compound, space group, system, functional, average volume per atom [A^3/atom], lab value
ZnHgMg2SeTe3, Pmm2, -, PET-OMat-S (machine-learned potential), 32.1, -
tetragonal Ni2BaP4, -, -, BEEF-vdW, 18.0, -
lithium plutonium oxide (Li4PuO5), I4/m, -, r²SCAN, 9.7, -
Ca-Pt-Rh compound Ca2PtRh3, R-3m, -, PET-OMat-S (machine-learned potential), 18.2, -
Si4GeSn3, R3m, under biaxial strain of +1% in the (0001) plane, HSE06, 26.0, -
Sn2C11Si, R3m, -, PET-MAD-S 1.6 (machine-learned potential), 9.0, -
AuRbBr2Cl2, C2/c, -, r2SCAN+rVV10, 29.8, -
La6RhIr2Pd, R3, -, r²SCAN, 30.3, -
Mo-Rh-Ni compound Mo2RhNi, Pmmm, -, MACE-MPA-0 (machine-learned potential), 14.0, -
CaScIn, P63/mmc, -, r²SCAN, 26.6, -
K2RuBr2F4, C2/m, -, r²SCAN, 22.2, -
SrAg2, C2/c, -, r²SCAN, 25.6, SrAg2 (Imma): volume = 25.57 Å³/atom (diffraction)
Mg2HfAs, P-3m1, -, r2SCAN+rVV10, 23.0, -
lithium silver aluminum selenide (LiAgAl2Se4), I-4, -, r²SCAN, 23.9, -
AlB4N5, I-4m2, -, LAK, 6.8, -
strontium silver arsenide (SrAgAs), P63/mmc, -, HSE06, 25.1, volume = 24.55 Å³/atom (diffraction)
lutetium copper manganese oxide (Lu24Cu7MnO48), P-1, -, r2SCAN+U, 12.2, -
scandium silver chromium oxide (ScAgCr2O8), I-4m2, at 2.5 GPa, PBEsol, 11.9, -
bismuth manganese protactinium oxide (BiMnPaO6), P312, -, r2SCAN+U, 13.3, -
indium bismuth oxide (InBiO4), Cmmm, under biaxial strain of -1.5% in the (001) plane, PBEsol, 13.2, -
Al2Ga3P2Sb3, R3m, -, SCAN+rVV10, 25.0, -
rubidium beryllium phosphate, Pna21, -, r²SCAN, 13.2, -
FeSiB, Cmcm, -, r²SCAN, 10.0, -
rubidium copper thallium fluoride (Rb2CuTlF6), Fm-3m, -, PBEsol, 16.3, -